Calculated properties

r2SCAN+rVV10 gives monoclinic Bi4Te5 in C2/m, monoclinic a ΔEf of -0.25 eV atom⁻¹. Measurements on Bi4Te5 (P-3m1) find a formation enthalpy of -149.2 kJ/mol (powder, 298 K, EMF of concentration cells).
DFT-r2SCAN gives Nb3N in Pnma a ΔEf of -0.71 eV atom⁻¹.